DFT results

PBEsol predicts that BaAgSi6 (P4/mmm) (on the lattice of BaAgGa6) (remark: doubtful) has a density of states within about 0.2 eV of the Fermi level of 0.447 states/eV per atom. DD-RSH-CAM predicts that F at the Se position (F_Se) in monoclinic Ba6Te3SeS2 (C2/m) has a transition level above valence band (+1/0) of 2.84 eV and a transition level below conduction band (+1/0) of 0.04 eV. r2SCAN+U predicts that monoclinic Mn2FeReO6 (P2_1/c) has an electrons per atom (filled shells, Mn 3d) of 5.2, a band centre from the valence band top (filled shells, Mn 3d) of -3.59 eV, an electrons per atom (filled shells, Fe 3d) of 6.1, a band centre from the valence band top (filled shells, Fe 3d) of -4.18 eV, an electrons per atom (filled shells, Re 5d) of 4.1 and a band centre from the valence band top (filled shells, Re 5d) of -5.94 eV. HSE06 gives cubic CeP (Fm-3m) a sizes of the largest moments within atomic spheres (Ce) of 0.98 μB. When CeP (Fm-3m) is measured, the ordered moment is 0.8 μB (for Ce). r2SCAN predicts that monoclinic VSi3C4 (Cm) has a density of states within about 0.2 eV of the Fermi level of 0.246 states/eV per atom, a spin polarisation near the Fermi level of 99.30 % and a largest spin moment on one atom of 0.824 μB. r2SCAN gives Mo6Fe3NiN2 (P21) a nearest neighbours (Mo–N) of 2.08 Å, a nearest neighbours (Fe–Fe) of 2.46 Å and a nearest neighbours (Fe–Ni) of 2.48 Å. BEEF-vdW predicts that tetragonal VCo5Cu2 (I4/mmm) (remark: doubtful) has a density of states within about 0.4 eV of the Fermi level of 1.212 states/eV per atom, a spin polarisation near the Fermi level of -54.46 % and a largest spin moment on one atom of 1.345 μB. r2SCAN gives tetragonal Eu3Dy2Si3 (I4/m) (remark: 4f moments left out) a largest atomic moment of 6.90 μB, a magnetisation of 0.00 T, a size of the spin polarisation at Fermi level of 0.00 % and a lead of parallel spins over the best other order of -5 meV per magnetic atom. r2SCAN predicts that tetragonal BaGa2Al2 (I4/mmm) has an electrons per atom (filled shells, Al 3p) of 2.1 and a band centre from the Fermi level (filled shells, Al 3p) of -3.64 eV. r2SCAN predicts that tetragonal TiPd2Al3 (P4/mmm) has a magnetic moment of 0.00 μB per atom. r2SCAN gives the neutral Ca vacancy (V_Ca) in hexagonal Ca6GaN5 (P6_3/mcm) (calcium-rich environment) a formation energy of 4.72 eV. r2SCAN+rVV10 gives rhombohedral CsY3Hf2Zr2N8 (R-3m) a shear modulus of 107 GPa and a Young's modulus of 266 GPa. r2SCAN predicts that rhombohedral Li4CeSc3Se8 (R-3m) has a site moments (Ce) of 0.99 μB. r2SCAN+rVV10 predicts that NaRhBr4 (C2/m) has a hole mass (along b) of 0.68 m_e and a hole mass (at 24° from [101]) of 1.6 m_e. r2SCAN+rVV10 gives IrO2(110) on a SiO2(001) [P4_12_12] substrate a shortest distance across of 1.66 Å. r2SCAN+rVV10 gives defect chalcopyrite CdAl2Te4 (I-4) an electron effective mass of 0.29 electron masses.